DFT results

With PET-OMAD-S (machine-learned potential), we obtain for MgSnN2 (I-42d, No. 122) a lowest optical phonon frequency at Γ (imaginary shown as negative) of 159.4 cm-1, an orientation-averaged linear thermal expansion coefficient αL(300 K) of 4.543 ppm/°C, an average Grüneisen parameter at 300 K of 0.776, a heat capacity at 300 K under constant pressure of 74.36 J/(mol K) and an entropy S at T = 298.15 K of 71.92 J/(mol K).

With DFT-r2SCAN, we obtain for NiRh3Zn2 (Cmmm, No. 65) an energy above hull (E_hull) of 29 meV atom⁻¹, a cohesive energy (E_coh) of 4.25 eV/atom, a density of states at the Fermi energy of 0.49 per eV per atom, a bare linear specific-heat coefficient γb of 7.02 mJ/(mol K²) and a ρ_calc of 10.56 g/cm³.

With DFT-r2SCAN, we obtain for Cu13Zn3 (P-6m2) an energy above hull (E_hull) of 2 meV atom⁻¹, a cohesive energy (E_coh) of 3.49 eV/atom, a density of states at the Fermi energy of 0.26 per eV per atom, a bare linear specific-heat coefficient γb of 9.9 mJ/(mol K²) and a ρ_calc of 9.00 g/cm³.

With r2SCAN+rVV10, we obtain for amorphous B77C12Si6N5 at 1.938 g/cm³ (remark: a learned potential made the glass) a S_vib(300 K) of 1.055 k_B per atom and an energy of zero-point motion of 116 meV atom⁻¹.

With DFT-r2SCAN, we obtain for Mg3Rh4Cu (Pmmm) an energy above hull (E_hull) of 48 meV atom⁻¹, a cohesive energy (E_coh) of 4.16 eV/atom, a density of states at the Fermi energy of 0.72 per eV per atom, a bare linear specific-heat coefficient γb of 13.60 mJ/(mol K²) and a ρ_calc of 8.04 g/cm³.

Calculations on Sc5Ni2Ge (I4/mcm, No. 140) with DFT-r2SCAN yield an energy above hull (E_hull) of 34 meV atom⁻¹, a cohesive energy (E_coh) of 4.68 eV/atom, a density of states at the Fermi energy of 0.96 per eV per atom, a bare linear specific-heat coefficient γb of 18.08 mJ/(mol K²) and a ρ_calc of 4.60 g/cm³.

With r2SCAN, quasi-harmonic to first order, at constant pressure, with the electrons' part, if any, we obtain for rhombohedral LaOF (R-3m, No. 166) a constant-pressure heat capacity Cp at 300 K computed with the r2SCAN functional of 66.6 J/(mol K).

Calculations on zinc-blende GaN (F-43m) with DFT-r2SCAN yield a S_vib(50 K) of 1.2 J/(mol K), a S_vib(100 K) of 6.6 J/(mol K), a S_vib(200 K) of 19.8 J/(mol K), a S_vib(298 K) of 32.0 J/(mol K), a S_vib(600 K) of 60.4 J/(mol K) and a S_vib(1000 K) of 84.2 J/(mol K). Experiment gives GaN (P63mc) a standard entropy of 36.4 J/(mol K) (at 298 K, by low-temperature heat-capacity calorimetry).

With DFT-r2SCAN, we obtain for CaCu5Al7 (Imm2) an energy above hull (E_hull) of 0.0 meV atom⁻¹, a cohesive energy (E_coh) of 3.90 eV/atom, a density of states at the Fermi energy of 0.24 per eV per atom, a bare linear specific-heat coefficient γb of 7.3 mJ/(mol K²) and a ρ_calc of 4.74 g/cm³.

Calculations on Ti2FeIr2PdZnGa (I212121, No. 24) with PBEsol+DMFT yield an electronic specific-heat coefficient γ of 13.232 mJ/(mol K²).

Calculations on LaPtPd2Ga2 (Cmmm) (-1.2% biaxial strain in the (010) plane) with PBEsol+DMFT yield an electronic specific-heat coefficient γ of 6.972 mJ/(mol K²).

With PBEsol+DMFT, we obtain for VPdAg (C2/c, No. 15) an electronic specific-heat coefficient γ of 10.719 mJ/(mol K²).

Calculations on Ba8PtAg2Au (P2/m, No. 10) with DFT-r2SCAN yield an energy above hull (E_hull) of 32 meV atom⁻¹, a cohesive energy (E_coh) of 2.99 eV/atom, a density of states at the Fermi energy of 0.83 per eV per atom, a bare linear specific-heat coefficient γb of 23.5 mJ/(mol K²), a ρ_calc of 4.81 g/cm³ and a formation energy with SOC of -0.383 eV/atom.

Calculations on SrMgAu2Ga (I-4m2, No. 119) with DFT-r2SCAN yield an energy above hull (E_hull) of 22 meV atom⁻¹, a cohesive energy (E_coh) of 3.30 eV/atom, a density of states at the Fermi energy of 0.50 per eV per atom, a bare linear specific-heat coefficient γb of 5.95 mJ/(mol K²), a ρ_calc of 8.52 g/cm³ and a formation energy with SOC of -0.673 eV/atom.

Calculations on TiCu2Al (Fm-3m) with PBEsol+DMFT yield an electronic specific-heat coefficient γ of 4.600 mJ/(mol K²).

With DFT-r2SCAN, we obtain for Sr2Au4Zn5 (Fmmm, No. 69) an energy above hull (E_hull) of 28 meV atom⁻¹, a cohesive energy (E_coh) of 2.73 eV/atom, a density of states at the Fermi energy of 0.43 per eV per atom, a bare linear specific-heat coefficient γb of 11.1 mJ/(mol K²), a ρ_calc of 9.42 g/cm³ and a formation energy with SOC of -0.501 eV/atom.

With DFT-r2SCAN, we obtain for LaNiRhSnSb (P4/nmm, No. 129) an energy above hull (E_hull) of 67 meV atom⁻¹, a cohesive energy (E_coh) of 4.72 eV/atom, a density of states at the Fermi energy of 0.72 per eV per atom, a bare linear specific-heat coefficient γb of 8.50 mJ/(mol K²), a ρ_calc of 8.57 g/cm³ and a formation energy with SOC of -0.748 eV/atom.

Calculations on La6N5F (C2/m, No. 12) with DFT-r2SCAN yield an energy above hull (E_hull) of 0.0 meV atom⁻¹, a cohesive energy (E_coh) of 5.87 eV/atom, a density of states at the Fermi energy of 0.25 per eV per atom, a bare linear specific-heat coefficient γb of 7.1 mJ/(mol K²) and a ρ_calc of 6.92 g/cm³.

Calculations on Sc3TiIn4 (P4/mmm, No. 123) with DFT-r2SCAN yield an energy above hull (E_hull) of 10 meV atom⁻¹, a cohesive energy (E_coh) of 3.77 eV/atom, a density of states at the Fermi energy of 0.46 per eV per atom, a bare linear specific-heat coefficient γb of 8.64 mJ/(mol K²) and a ρ_calc of 6.21 g/cm³.

With DFT-r2SCAN, we obtain for CeMo6S8 (R-3, No. 148) an energy above hull (E_hull) of 0.0 meV atom⁻¹, a cohesive energy (E_coh) of 5.19 eV/atom, a density of states at the Fermi energy of 0.41 per eV per atom, a bare linear specific-heat coefficient γb of 14.5 mJ/(mol K²) and a ρ_calc of 5.79 g/cm³.

Calculations on CaRu2GeP (Fmm2, No. 42) with PBEsol+DMFT yield an electronic specific-heat coefficient γ of 6.925 mJ/(mol K²).

With r2SCAN+rVV10, we obtain for La5RuBi2 (Pnma, No. 62) an energy above hull (E_hull) of 0.0 meV atom⁻¹, a cohesive energy (E_coh) of 4.94 eV/atom, a density of states at the Fermi energy of 0.88 per eV per atom, a bare linear specific-heat coefficient γb of 16.56 mJ/(mol K²), a ρ_calc of 7.94 g/cm³ and a formation energy with SOC of -0.813 eV/atom.

With r2SCAN+rVV10, we obtain for FeVSe2 (P-4m2, No. 115) a S_vib(50 K) of 14.8 J/(mol K), a S_vib(100 K) of 44.0 J/(mol K), a S_vib(200 K) of 94.8 J/(mol K), a S_vib(298 K) of 130.0 J/(mol K), a S_vib(600 K) of 197.2 J/(mol K) and a S_vib(1000 K) of 247.6 J/(mol K).

Calculations on Fe4Al3 (I4/mmm) with r2SCAN, quasi-harmonic to first order, at constant pressure, with the electrons' part, if any yield a constant-pressure heat capacity Cp at 300 K computed with the r2SCAN functional of 159.6 J/(mol K).